First-principles data

r2SCAN+rVV10 gives CrVSe2Cl2 (Pmm2) an enthalpy of formation of -1.20 eV/atom. r2SCAN gives Ga3LaZn9 (C2/m, monoclinic) a Ga 4s PDOS per atom integrated over occupied states of 1.4, a centre of gravity of the occupied Ga 4s states with respect to the Fermi energy of -6.87 eV, a Ga 4p PDOS per atom integrated over occupied states of 3.1 and a centre of gravity of the occupied Ga 4p states with respect to the Fermi energy of -3.95 eV. optPBE-vdW gives AgLaScY (P4mm, tetragonal) (remark: doubtful) an average Fermi velocity of 2.375 10⁵ m/s. r2SCAN+rVV10 gives CsIrRhSb2 (I-4m2, tetragonal) a lightness (L*) of 72, a color coordinate a* of -4, a CIE b* of 6 and a metric chroma C*ab of 7. r2SCAN predicts that HfNF (P21/c) (at 600 K) has a phonon frequency at 50% of cumulative κ_lat (grain size 100 nm) of 141 1/cm and a phonon frequency at 90% of cumulative κ_lat (grain size 100 nm) of 626 1/cm. r2SCAN gives CoNbW (Fddd, orthorhombic) an ε2 at 3 eV excluding the intraband (Drude) term of 22 and an ε2 at 5 eV excluding the intraband (Drude) term of 15. r2SCAN predicts that OsRe4Ta4Ti (R-3m, rhombohedral) has an enthalpy of formation of -0.53 eV/atom. r2SCAN gives MgZr2Ir3 (P4/mmm) an average Bader charge of Mg of 1.62 e, an average Bader charge of Zr of 1.76 e and an average Bader charge of Ir of -1.71 e. PBEsol predicts that β-Mg2O7V2 (-3% (010) biaxial strain) (remark: without LO-TO splitting) has a highest phonon wavenumber at q = 0 (without LO–TO splitting) of 1040 1/cm. r2SCAN gives Cu2FeS4Sn (P-42m, tetragonal) a Sn 5p PDOS per atom integrated over occupied states of 1.9, a S 3p PDOS per atom integrated over occupied states of 4.8 and a centre of gravity of the occupied S 3p states with respect to the Fermi energy of -4.44 eV. r2SCAN+U gives Ba3Fe3TaSi2O14 (P321) (at 600 K) a heat-carrier mean free path (median) of 11 nm, a median group speed of heat-conducting phonon modes of 2.4 km/s and a median lifetime of heat-carrying phonons of 3.5 ps. Measurements on CuO (C2/c) find a shear modulus of 47 GPa (polycrystal, measured elastic data extrapolated to full density), a Young's modulus of 125 GPa (polycrystal, measured elastic data extrapolated to full density) and a Poisson's ratio of 0.31 (polycrystal, measured elastic data extrapolated to full density). Measurements on CuO (monoclinic, C2/c) find a density of 6.45 g/cm³ (293 K). r2SCAN predicts that CuO (P4_2/mmc, tetragonal) has an elastic shear modulus of 29.5 GPa, an elastic modulus of 83.6 GPa, a Poisson ratio (ν) of 0.42, a density of 6.14 g/cc, a bulk modulus of 159 GPa and a universal elastic anisotropy (AU) of 15. r2SCAN+rVV10 with HSE06 band edges predicts that the cubic RbH(100)/cubic BaSnO3(100) interface has a valence band lineup (RbH measured from BaSnO3) of 0.128 eV and a conduction band lineup (RbH measured from BaSnO3) of 1.44 eV. HSE06+SOC gives chalcopyrite As2SiZn (I-42d, tetragonal) an undoped electrical conductivity over relaxation time along the a axis at 900 K of 0.00019 ×10¹⁸ per Ω m s and an intrinsic c-axis conductivity normalised by the relaxation time τ at 900 K of 0.00019 ×10¹⁸ per Ω m s. r2SCAN+U predicts that CrFe3O16V4 (P2/m, monoclinic) has an enthalpy of formation of -2.14 eV/atom. r2SCAN predicts that Tl2YBiS4 (P-1) (remark: doubtful: it includes the strain energy of another functional's geometry) has an energy relative to the P2/m ordering with 46% unlike pairs of 185.5 meV atom⁻¹. r2SCAN predicts that Dy2O12W3 (C2/c, monoclinic) (T = 300 K) has a lattice thermal conductivity along the a axis within a single 100 nm grain of 1.7 W/m-K, a b-axis κph within one 100 nm crystallite of 1.6 W/m-K and an intragrain lattice thermal conductivity along c for a grain size of 100 nm of 1.6 W/m-K. r2SCAN gives Te3V2 (R-3c, rhombohedral) a V 3d partial density of states at the Fermi level per eV per V atom of 1.22, a Te 5s partial density of states at the Fermi level per eV per Te atom of 0.013 and a Te 5p partial density of states at the Fermi level per eV per Te atom of 0.38. r2SCAN predicts that Ag3Au2Ca2 (C2/m, monoclinic) has an unscreened free-carrier plasma energy ħω_p of 5.11 eV, a minimum Drude plasma frequency over polarization directions of 4.91 eV, a lowest plasmon excitation energy of 8.24 eV, a LSPR quality factor −ε′/ε″ (λ = 633 nm) of 0.87, a percentage of solar radiation absorbed by an opaque slab of 31 % and a visible transmittance T_vis at a film thickness of 10 nm of 39 %. an estimate of Ce³⁺'s light (PBEsol ΔSCF and a learned potential's force constants, scaled to measurement) predicts that AlN3SiSr (Cc, monoclinic) has an estimated Eem (Ce³⁺, 5d→4f) of 2.50 eV. r2SCAN predicts that AuCs2H5 (I4mm, tetragonal) has a shortest Au–H bond length of 1.64 Å and a shortest Cs–H bond length of 3.15 Å. r2SCAN predicts that BaSn2Te3 (P-3m1, trigonal) (P-3m1 configuration, 17% heteroatomic pairs) has an enthalpy of formation of -0.84 eV/atom. r2SCAN+U gives CoMnO8P2 (P1, triclinic) an average Bader charge of Co of 1.65 e, an average Bader charge of Mn of 2.09 e, an average Bader charge of P of 3.90 e and an average Bader charge of O of -1.44 e. r2SCAN gives CoGa3Ge2La3 (P-62m, hexagonal) a La 5d partial density of states at the Fermi level per eV per La atom of 0.55, a La 4f partial density of states at the Fermi level per eV per La atom of 0.046, a Co 3d partial density of states at the Fermi level per eV per Co atom of 0.60, a Ga 4s partial density of states at the Fermi level per eV per Ga atom of 0.028, a Ga 4p partial density of states at the Fermi level per eV per Ga atom of 0.19 and a Ge 4s partial density of states at the Fermi level per eV per Ge atom of 0.014. DD-RSH-CAM predicts that N on O's site in Sr2CoTaO6 (Fm-3m) has a trap level Et − Ev (+/0) of 1.89 eV, a trap depth Ec − Et (+/0) of 3.79 eV, a trap level Et − Ev (0/−) of 2.62 eV and a trap depth Ec − Et (0/−) of 3.05 eV. r2SCAN+rVV10 shifted to the HSE06 gap gives C8H8CdN6S2 (P21/c) a direct absorption onset at α = 1 μm⁻¹ of 5.59 eV, a calculated optical absorption onset relative to Eg of 0.19 eV, a direct absorption onset at α = 10 μm⁻¹ of 5.70 eV, a 589 nm absorption coefficient due to k-conserving transitions of 0.00 per μm and a theoretical maximum power conversion efficiency of a 0.5 μm thick solar cell from direct absorption of 0.0 %. r2SCAN predicts that W3CrPt8 (Fmmm) has a density of 19.90 g/cc, a decomposition energy ΔEd (compound minus competing phases) of 23 meV atom⁻¹, a cohesive energy Ec of 6.41 eV/atom and a DOS at the Fermi level of 0.61 per eV per atom. r2SCAN+rVV10 predicts that the hexagonal CrSb(10-11)/cubic ZnSe2(100) interface has a shortest nearest-neighbour distance across the interface of 2.39 Å and a dipole-induced potential shift at the interface of -1.05 eV. r2SCAN predicts that HgS2Zn (Cm, monoclinic) has a bulk modulus B of 68 GPa. PET-OMat-S (machine-learned potential) predicts that Y2Ir2Cd (Immm) has a volume of 21.6 Å³ per atom. r2SCAN+rVV10 with HSE06 band edges predicts that P42/m La2Pd2O5(111) on I-42d SiO2(100) has a valence band lineup (La2Pd2O5 measured from SiO2) of 2.72 eV and a conduction band lineup (La2Pd2O5 measured from SiO2) of -2.25 eV. r2SCAN predicts that Ga6Ir5Ni (P2/m, monoclinic) has a volume of 13.6 Å³ per atom.